Calculated properties

formula  space group  method  magnetic moment [μB/atom]  experiment
UPS  I4/mmm, No. 139  PBEsol  0.57  UPS (P4/nmm): saturation moment per atom 0.3433 μB (single crystal, 20 K, vibrating-sample magnetometry)
Ta2Nb2Fe  I4/mmm  HISS  0.20  -
GeV4Te4S4  F-43m  r2SCAN  0.00  -
CsPbFe2Cl8  P-1  r2SCAN+U+rVV10  0.75  -